{"formula": "ZnAl2O4", "sg": "Fd-3m", "case": "temperature: 300", "xc": "Boltzmann equation in PET-MAD, on a structure that the potential relaxed and DFT didn't", "average κL at 300 K (MLIP, BTE) [W m⁻¹ K⁻¹]": 25.79, "MLIP-BTE lattice thermal conductivity κL in the best-conducting direction at 300 K [W m⁻¹ K⁻¹]": 25.79, "phonon thermal conductivity κph in the direction where it is lowest, from the Boltzmann equation with an ML potential at 300 K [W m⁻¹ K⁻¹]": 25.79, "anisotropy factor κ_lat(max)/κ_lat(min) at T = 300 K from the BTE with MLIP force constants": 1.00, "directionally averaged lattice thermal conductivity κL of the isotopically pure crystal at 300 K from the phonon BTE with an ML potential [W m⁻¹ K⁻¹]": 26.56, "average fractional linewidth Γ/ω at T = 300 K from the phonon BTE with an ML potential [%]": 0.85, "expt.": "thermal conductivity = 27.3 W/(m K) (ceramic, 97.0% dense, xenon flash)"}
{"formula": "BaCu2O4", "sg": "Fmmm", "case": "temperature: 300", "xc": "Boltzmann equation in PET-MAD, on a structure that the potential relaxed and DFT didn't", "average κL at 300 K (MLIP, BTE) [W m⁻¹ K⁻¹]": 7.45, "MLIP-BTE lattice thermal conductivity κL in the best-conducting direction at 300 K [W m⁻¹ K⁻¹]": 17.11, "phonon thermal conductivity κph in the direction where it is lowest, from the Boltzmann equation with an ML potential at 300 K [W m⁻¹ K⁻¹]": 2.26, "anisotropy factor κ_lat(max)/κ_lat(min) at T = 300 K from the BTE with MLIP force constants": 7.59, "directionally averaged lattice thermal conductivity κL of the isotopically pure crystal at 300 K from the phonon BTE with an ML potential [W m⁻¹ K⁻¹]": 7.57, "average fractional linewidth Γ/ω at T = 300 K from the phonon BTE with an ML potential [%]": 2.39}
{"formula": "CdCsKSiTe4", "sg": "#15", "case": "temperature: 300", "xc": "Boltzmann equation in PET-MAD, on a structure that the potential relaxed and DFT didn't", "average κL at 300 K (MLIP, BTE) [W m⁻¹ K⁻¹]": 0.26, "MLIP-BTE lattice thermal conductivity κL in the best-conducting direction at 300 K [W m⁻¹ K⁻¹]": 0.29, "phonon thermal conductivity κph in the direction where it is lowest, from the Boltzmann equation with an ML potential at 300 K [W m⁻¹ K⁻¹]": 0.24, "anisotropy factor κ_lat(max)/κ_lat(min) at T = 300 K from the BTE with MLIP force constants": 1.21, "directionally averaged lattice thermal conductivity κL of the isotopically pure crystal at 300 K from the phonon BTE with an ML potential [W m⁻¹ K⁻¹]": 0.27, "average fractional linewidth Γ/ω at T = 300 K from the phonon BTE with an ML potential [%]": 5.86}
{"formula": "FeO3Ti", "sg": "#2", "case": "temperature: 300, grain: 50", "xc": "Boltzmann equation in PET-OMat, on a structure that the potential relaxed and DFT didn't", "remark": "without scattering by spins", "average κL at 300 K (MLIP, BTE) [W m⁻¹ K⁻¹]": 5.61, "MLIP-BTE lattice thermal conductivity κL in the best-conducting direction at 300 K [W m⁻¹ K⁻¹]": 6.25, "phonon thermal conductivity κph in the direction where it is lowest, from the Boltzmann equation with an ML potential at 300 K [W m⁻¹ K⁻¹]": 5.28, "anisotropy factor κ_lat(max)/κ_lat(min) at T = 300 K from the BTE with MLIP force constants": 1.18, "directionally averaged lattice thermal conductivity κL of the isotopically pure crystal at 300 K from the phonon BTE with an ML potential [W m⁻¹ K⁻¹]": 5.62, "phonon thermal conductivity along a at 300 K from the BTE with MLIP force constants [W m⁻¹ K⁻¹]": 5.73, "expt.": "FeO3Ti (ilmenite, R-3): thermal conductivity = 2.8 W/(m K) (298 K, approximate value); FeO3Ti (R-3): thermal conductivity = 2.51 W/(m K) (polycrystal, 308 K, steady state on machined disks)"}
{"formula": "Ca2O4Pt", "sg": "#55", "case": "temperature: 300", "xc": "Boltzmann equation in PET-MAD, on a structure that the potential relaxed and DFT didn't", "average κL at 300 K (MLIP, BTE) [W m⁻¹ K⁻¹]": 15.99, "MLIP-BTE lattice thermal conductivity κL in the best-conducting direction at 300 K [W m⁻¹ K⁻¹]": 29.16, "phonon thermal conductivity κph in the direction where it is lowest, from the Boltzmann equation with an ML potential at 300 K [W m⁻¹ K⁻¹]": 7.77, "anisotropy factor κ_lat(max)/κ_lat(min) at T = 300 K from the BTE with MLIP force constants": 3.75, "directionally averaged lattice thermal conductivity κL of the isotopically pure crystal at 300 K from the phonon BTE with an ML potential [W m⁻¹ K⁻¹]": 16.16, "average fractional linewidth Γ/ω at T = 300 K from the phonon BTE with an ML potential [%]": 1.22}